BaAu3In2 (#63) by r²SCAN -> atomic volume 25.2 Å³ per atom
HfTiSi4C6 (#8) by GGA-PBEsol -> atomic volume 11.6 Å³ per atom
TaAu5 (#123), +1.5% [100] uniaxial strain by GGA-PBEsol -> atomic volume 17.3 Å³ per atom
Sc5TiIn2N2 (#139) by GGA-PBEsol -> atomic volume 16.7 Å³ per atom
Fe3(BO3)2 (#58) by r2SCAN+U -> atomic volume 9.9 Å³ per atom
Pd2CuIn (#123) by LDA -> atomic volume 14.5 Å³ per atom
SnGeO2 (P21) by GGA-PBEsol -> atomic volume 15.9 Å³ per atom
Y2In2AlN5 (R-3m) by GGA-PBEsol -> atomic volume 12.4 Å³ per atom
CaLa5 (#123) by r²SCAN -> atomic volume 39.4 Å³ per atom
MnNpBr5 (C2/c) by r2SCAN+U+rVV10 -> atomic volume 35.8 Å³ per atom
In2B2Al3As7 (R3m), -2% biaxial strain in the (0001) plane by GGA-PBEsol -> atomic volume 21.1 Å³ per atom
Na6Pb3P4S16 (R3m) by r²SCAN -> atomic volume 23.5 Å³ per atom [experiment: volume 23.25 Å³/atom (293 K, diffraction)]